DFT results

r2SCAN run on Zr6CoGa2H10 (zirconium cobalt gallium hydride) (P-62c) finished: G-modulus = 62.9 GPa, Young's modulus of elasticity = 163 GPa, transverse contraction ratio = 0.29, theoretical density = 6.31 g/cm³, bulk modulus under hydrostatic loading = 131 GPa, universal anisotropy factor AU = 0.01
HSE06 run on Cd2Mg4S2Te3Se (Cm) finished: theoretical density = 4.025 g/cm³, mean nearest-neighbor separation = 2.588 angstrom, lattice parameter along the a axis = 22.63 angstrom, b = 4.351 angstrom, c-axis lattice parameter = 7.531 angstrom, β angle of the conventional unit cell = 109.4 deg
HSE06 + SOC run on Li2O2 (P-6m2), electrons finished: Seebeck coefficient at 600 K and a carrier concentration of 1e+18 cm⁻³ = -646 μV/K, Seebeck coefficient at 600 K and a carrier concentration of 1e+19 cm⁻³ = -448 μV/K, Seebeck coefficient at 600 K and a carrier concentration of 1e+20 cm⁻³ = -256 μV/K, Seebeck coefficient at 600 K and a carrier concentration of 1e+21 cm⁻³ = -105 μV/K
r2SCAN run on La-Cu-Al compound La2CuAl (P2_1/m) finished: La 5d projected DOS at the Fermi level (states/eV per La atom) = 0.64, La 4f projected DOS at the Fermi level (states/eV per La atom) = 0.065, Cu 3d projected DOS at the Fermi level (states/eV per Cu atom) = 0.060, Al 3p projected DOS at the Fermi level (states/eV per Al atom) = 0.33
r2SCAN run on Ag7SeS2F2 (Imm2) finished: unscreened plasma energy of the conduction electrons = 1.67 eV, lowest bare plasma energy over all polarisations = 0.79 eV, lowest plasmon excitation energy = 1.44 eV, energy width of the transparent range above the plasmon = 0.00 eV, solar energy absorption of an opaque layer = 74 %, VLT (10 nm film) = 67 %
r2SCAN run on Ba-Pd-Au compound Ba5PdAu (C2/c) finished: Ba 5d projected DOS at the Fermi level (states/eV per Ba atom) = 0.54, Pd 4d projected DOS at the Fermi level (states/eV per Pd atom) = 0.039, Au 5d projected DOS at the Fermi level (states/eV per Au atom) = 0.020
r2SCAN+D3(BJ) run on GaSF (R3m), at p = 4 GPa finished: lowest ω_opt(Γ) (< 0 if imaginary) = 116.8 cm^-1
r2SCAN+rVV10 run on C19H17ClO (P21) finished: me* along b = 14 m₀, electron effective mass at 13° from the c axis = 25 m₀, effective mass of electrons at an angle of 13° to the normal of the (100) plane = 43 m₀
r2SCAN+U shifted to the HSE06 gap run on Fe3O4 (iron oxide) (P2/m) finished: index of refraction at 10° to the a-axis for a wavelength of 589 nm = 2.02, refractive index at 589 nm nearly normal to the ab plane = 2.31, index of refraction for b-polarized light (589 nm) = 2.32; vs measured: Fe3O4 (Fd-3m): refractive index 2.42 (at 589 nm, 298 K)
r2SCAN run on Ti-Cr-Ni compound Ti2CrNi9 (P4/mmm) finished: L* value = 85, CIELAB a* = 2, CIELAB yellow-blue coordinate b* = -2, chroma C* = 2
r2SCAN run on MgZr36C24 (magnesium zirconium carbide) (R-3), spin-paired calculation finished: formation enthalpy = -0.8 eV per atom
r2SCAN run on MgMo2O7 (magnesium molybdenum oxide) (P2_1) finished: E_above_hull = 100 meV atom⁻¹, E_coh per atom = 5.51 eV per atom, theoretical density = 3.43 g/cm³
optPBE-vdW run on Hf-Ag compound Hf3Ag (P4/mmm) finished: lowest ω_opt(Γ) (< 0 if imaginary) = 84.86 cm^-1
r2SCAN+rVV10 shifted to the HSE06 gap run on C26H14Cl2N2O4 (P-1) finished: index of refraction at 37° to the a-axis for a wavelength of 589 nm = 1.12, RI at 589 nm (vibration direction 32° from b) = 1.96, refractive index at 589 nm nearly normal to the ab plane = 2.96
rev-vdW-DF2 run on Y-Fe compound YFe3 (R-3m) finished: μ_spin(Y) = 0.25 μ_B, μ_spin(Fe) = 2.10 μ_B; vs measured: ordered moment 1.77 μB (polycrystal, for Fe, 2 K, mean over Fe sites)
r2SCAN run on FeRh2B (iron rhodium boride) (Pnma) finished: B quadrupolar coupling constant CQ (absolute value) = 0.207 MHz, B NQR frequency ν_NQR (highest line) = 0.117 MHz
r2SCAN run on Sr-Mg-In-Al compound Sr2MgIn4Al3 (P-4m2) finished: small-sphere absorption in water over the 400–700 nm range = 10 μm²/μm³, small-sphere absorption in water over the 700–1350 nm range = 4.9 μm²/μm³
r2SCAN+rVV10 run on LiGa(NH2)4 (P2_1) (remark: without LO-TO splitting) finished: highest optical phonon frequency at Γ = 3569 cm^-1
r2SCAN run on Li6Zn2Ta5Sb5O30 (P1) finished: formation enthalpy = -2.3 eV per atom
r2SCAN run on Ti-Ta-Al compound Ti2TaAl (Cmcm) finished: ε2^inter(3 eV) = 18, ε2^inter(5 eV) = 8.0
r2SCAN+U run on Cr3Ta8O24 (Pmm2) finished: plasma energy = 1.42 eV, rms band velocity at the Fermi level = 4.74 ×10⁵ m/s, product of resistivity and mean free path = 115 ×10⁻¹⁶ Ω m², ħω_p,min = 0.51 eV, plasma frequency along the direction where it is highest = 1.71 eV, resistivity scaling figure of merit ρλ for the best axis = 80.0 ×10⁻¹⁶ Ω m²
HSE06 run on Ba3Al2Si3 (barium aluminum silicide) (Cmcm) finished: computed band gap = 0.0 eV
rVV10 run on rock-salt LaS (Fm-3m) finished: aggregate shear modulus = 39.0 GPa, Young's modulus (isotropic average) = 101 GPa, Poisson's ratio of a randomly oriented polycrystal = 0.292, second-order elastic constant C11 = 193 GPa, second-order elastic constant C12 = 24.7 GPa, second-order elastic constant C13 = 24.7 GPa
r2SCAN+rVV10 run on FeF2(001)/Er2O2Se(0001) finished: ideal work of separation = 1.51 J/m², shortest interatomic distance across the interface = 1.93 angstrom, dipole potential step across the interface = 0.0318 eV
r2SCAN run on Zr-In compound ZrIn3 (I4/mmm) finished: resistivity ρ at 300 K = 14 micro-ohm cm
r2SCAN+U run on Ce11O20 (cerium oxide) (P-1) finished: μ_0M_s = 0.10 T, spin polarization P at the Fermi energy = 100 %
r2SCAN+U run on NbWO5 (C2/m) finished: formation enthalpy = -2.5 eV per atom
r2SCAN run on BiReO4 (bismuth rhenium oxide) (Cmcm) finished: VLT (10 nm film) = 69 %, hyperbolic bandwidth = 0.90 eV, avg. Im ε_inter for λ from 800 to 2500 nm = 7.2
r2SCAN+rVV10 run on BaSn5Te6 (barium tin telluride) (C2/m) finished: elastic stiffness C44 = 39.2 GPa, elastic stiffness C55 = 40.1 GPa, elastic stiffness C66 = 22.5 GPa, elastic stiffness C15 = -22.3 GPa, elastic stiffness C25 = 22.1 GPa, elastic stiffness C35 = -0.6 GPa
r2SCAN run on Cs2HgCl (cesium mercury chloride) (Cmcm) (remark: doubtful) finished: DOS within ~0.2 eV of EF = 0.472 states/eV per atom
HSE06 + SOC run on Sc-Nb-Ni-Sn compound ScNbNi2Sn2 (R3m) finished: undoped Seebeck coefficient at 300 K in the density-of-states scattering model = -480 μV/K, undoped Seebeck coefficient at 600 K in the density-of-states scattering model = -313 μV/K, undoped Seebeck coefficient at 900 K in the density-of-states scattering model = -234 μV/K
Boltzmann equation in PET-MAD, on a structure that the potential relaxed and DFT didn't run on Ag2CdSnSe4 (silver cadmium tin selenide) (I-4), temperature: 300 finished: MLIP-BTE average phonon linewidth normalized by frequency at 300 K = 8.75 %